DFT results

trigonal K<sub>2</sub>AgRhBr<sub>6</sub> in P-3m1, No. 164
functional: r2SCAN+rVV10 shifted to the HSE06 gap
calculated absorption edge offset above E<sub>g</sub>: 0.22 eV
threshold energy for direct absorption of 10 per micrometer: 3.18 eV
α<sub>direct</sub> at λ = 589 nm: 0.00 per μm
ideal solar conversion efficiency of a 0.5 micron thick PV cell without phonon-assisted absorption: 11.8 %

hexagonal NaCr<sub>3</sub>Se<sub>3</sub> in P6<sub>3</sub>/m, No. 176
functional: HSE06
calculated electronic band gap: 1.54 eV

orthorhombic Sc<sub>3</sub>IrGa<sub>2</sub>AlGe<sub>2</sub> in Amm2, No. 38
functional: PBEsol
calculated electronic band gap: 0.00 eV

rhombohedral BiMn<sub>2</sub>InO<sub>6</sub> in R3, No. 146
functional: r2SCAN+U
G: 63.6 GPa
modulus of elasticity in tension: 166 GPa
Poisson's ratio ν: 0.31
density: 7.39 g cm⁻³
bulk modulus B: 137 GPa
universal elastic anisotropy (A<sub>U</sub>): 0.22

YSc4Ni5 in P4/mmm
functional: r2SCAN
ħω_p (intraband, unscreened): 5.20 eV
lowest bare plasma energy over all polarisations: 3.19 eV
position of the lowest plasmon resonance: 13.12 eV
−ε′/ε″ (633 nm): 0.23
solar absorptance at zero transmittance: 41 %
visible light transmittance of a 10 nm film: 46 %

trigonal SrSn<sub>2</sub>Ge<sub>2</sub> in P-3m1, No. 164
functional: HSE06
calculated electronic band gap: 0.00 eV

Sr4SnTe5 in I4/mmm, holes
functional: HSE06+SOC
peak τ-scaled power factor σS²/τ at 300 K: 22 ×10¹⁰ W/(m K² s)
peak τ-scaled power factor σS²/τ at 600 K: 34 ×10¹⁰ W/(m K² s)
peak τ-scaled power factor σS²/τ at 900 K: 44 ×10¹⁰ W/(m K² s)

Ca2NiRhZn in Imm2
functional: r2SCAN
CIELAB lightness: 76
a*: 0.00
color parameter b*: 3
metric chroma C*<sub>ab</sub>: 3

rhombohedral CoNi<sub>2</sub>Si<sub>4</sub> in R-3m, No. 166
functional: PBEsol
lowest optical phonon frequency at Γ (imaginary shown as negative): 144.1 cm⁻¹

Fr2ReI6 in Fm-3m
functional: r2SCAN+rVV10
VB1–VB2 splitting in the spin channel of the VBM: 0.00 eV

tetragonal W<sub>5</sub>Cu<sub>2</sub>Al<sub>13</sub> in I4/m, No. 87
functional: r2SCAN
volume: 14.4 A^3/atom

Zr6CoAu2 in P-62m
functional: r2SCAN
G: 27.0 GPa
modulus of elasticity in tension: 75.4 GPa
Poisson's ratio ν: 0.40
density: 9.13 g cm⁻³
bulk modulus B: 123 GPa
universal elastic anisotropy (A<sub>U</sub>): 0.16

trigonal Rb<sub>3</sub>MgCd<sub>2</sub>Br<sub>9</sub> in P-3m1, No. 164
functional: HSE06
calculated direct band gap: 2.73 eV
calculated band-gap energy (incl. SOC): 2.46 eV
calculated direct gap E<sub>g</sub>,dir with spin-orbit coupling included: 2.57 eV

orthorhombic Ti<sub>2</sub>ZnN in Cmcm, No. 63
functional: LDA
density of states within about 0.4 eV of the Fermi energy: 0.565 states/eV per atom

rock-salt tantalum(IV) carbide in Fm-3m, No. 225
functional: PBEsol
volume: 10.9 A^3/atom
experimental value: volume = 11.04 Å³/atom (diffraction)

rhombohedral InAlSb<sub>2</sub> in R3m, No. 160, Sb<sub>In</sub> center, at the chemical potential limit most favorable to the defect
functional: r2SCAN+rVV10 with HSE06 band edges
formation energy with the Fermi level at midgap: 1.51 eV

tetragonal ZrCuSn<sub>2</sub> in P4/nmm, No. 129
functional: r2SCAN
EPC constant λ: 0.51
relative contribution of the three lowest phonon branches to λ: 33 %
SC transition temperature (Tc): 0.88 K
superconducting critical temperature T<sub>c</sub> (anisotropic calculation): 1.0 K
Tc (McMillan): 1.1 K
T<sub>c</sub>^AD: 1.1 K

SrCu2O2 in I41/amd, Te substituting for Cu, 1 in 12
functional: r2SCAN
substitution energy: 0.87 eV

rhombohedral Ba<sub>2</sub>TiNbS<sub>6</sub> in R-3m, No. 166
functional: r2SCAN shifted to the HSE06 gap
calculated absorption edge offset above E<sub>g</sub>: 0.31 eV
threshold energy for direct absorption of 10 per micrometer: 0.86 eV
α<sub>direct</sub> at λ = 589 nm: 25 per μm
ideal solar conversion efficiency of a 0.5 micron thick PV cell without phonon-assisted absorption: 12.2 %

orthorhombic TiNbCo<sub>4</sub> in Pmma, No. 51, 2/2 SL
functional: r2SCAN
remark: doubtful
density: 8.210 g cm⁻³
average nearest-neighbour interatomic distance: 2.501 Å
a: 4.746 Å
b: 4.773 Å
cell parameter along the c axis: 6.722 Å
average distance d<sub>avg</sub> from Ti to the 16 nearest atoms: 2.815 Å

Al2Si2O7 in C2/c, neutral Al vacancy
functional: r2SCAN+rVV10
M<sub>tot</sub>(with vacancy) − M<sub>tot</sub>(pristine): 3 μB

tetragonal Sb<sub>3</sub>O<sub>4</sub>Br in P4/mmm, No. 123
functional: r2SCAN
absorption edge at α = 10 μm⁻¹: 2.771 eV
reflectance R at λ = 589 nm: 24.43 %
n at 589 nm: 2.955
Im(ñ) at 589 nm: 0.019
n at 193 nm: 2.026
Im(ñ) at 193 nm: 1.940

monoclinic VO(H<sub>2</sub>PO<sub>2</sub>)<sub>2</sub>·H<sub>2</sub>O in C2/c, No. 15
functional: r2SCAN+U+rVV10
magnetisation μ<sub>0M</sub>: 0.078 T

orthorhombic TmNiGe<sub>2</sub> in Cmcm, No. 63
functional: r2SCAN
real part of the dielectric function at 633 nm: 3.2
ε″(633 nm): 16

RbK₂Tl₃Cl₆ in C2/m, monoclinic
functional: r2SCAN+rVV10
B/G ratio: 2.66
v<sub>l</sub>: 2.79 km/s
transverse elastic wave velocity v<sub>t</sub>: 1.40 km/s
average speed of sound: 1.57 km/s
Debye temperature θ<sub>D</sub>: 147 K
glass limit of κ<sub>lat</sub>: 0.31 W/(m K)

tetragonal Cs<sub>2</sub>KMnF<sub>6</sub> in I4/mmm, No. 139
functional: r2SCAN+U
m*<sub>h</sub>,∥c: 2.4 m₀

orthorhombic InAl<sub>4</sub>SbAs<sub>4</sub> in Imm2, No. 44, +1% equibiaxial strain in (001)
functional: PET-OMat-S (machine-learned potential)
strain-induced change in total energy: 1.402 meV atom⁻¹
mean in-plane stress σ<sub>∥</sub> (positive = tensile): 0.861 GPa

Cd2ZnS3 in Imm2, Li on Zn's site, in the growth that favours it most
functional: r2SCAN with HSE06 band edges
formation energy E<sub>f</sub> of the defect with charge +1 for a Fermi level at the top of the valence band: 1.01 eV
formation energy E<sub>f</sub> of the defect with charge 0 for a Fermi level at the top of the valence band: 1.21 eV
formation energy E<sub>f</sub> of the defect with charge -1 for a Fermi level at the top of the valence band: 1.47 eV

YGe2NbO8 in I-4
functional: PBEsol
volume: 10.5 A^3/atom

orthorhombic Ca(HF<sub>2</sub>)<sub>2</sub> (calcium hydrogen difluoride) in Fddd, No. 70, 300 K
functional: r2SCAN
constant-volume volumetric heat capacity ρc_v: 2.52 MJ/(m³ K)

orthorhombic CaCo<sub>2</sub>GeN in Cmcm, No. 63
functional: r2SCAN
main component V<sub>zz</sub> of the EFG tensor at N: 2.34 ×10²¹ V/m²
asymmetry parameter of the electric field gradient at N: 0.84
absolute value of the nuclear quadrupole coupling constant of nitrogen: 1.15 MHz
highest ν<sub>NQR</sub>(N): 1.11 MHz

Pmmn Cu3Sn(001) on P-4m2 AlInP2(001) [zincblende (100)]
functional: r2SCAN+rVV10
closest atomic contact across the interface: 2.56 Å
interfacial dipole energy: 0.200 eV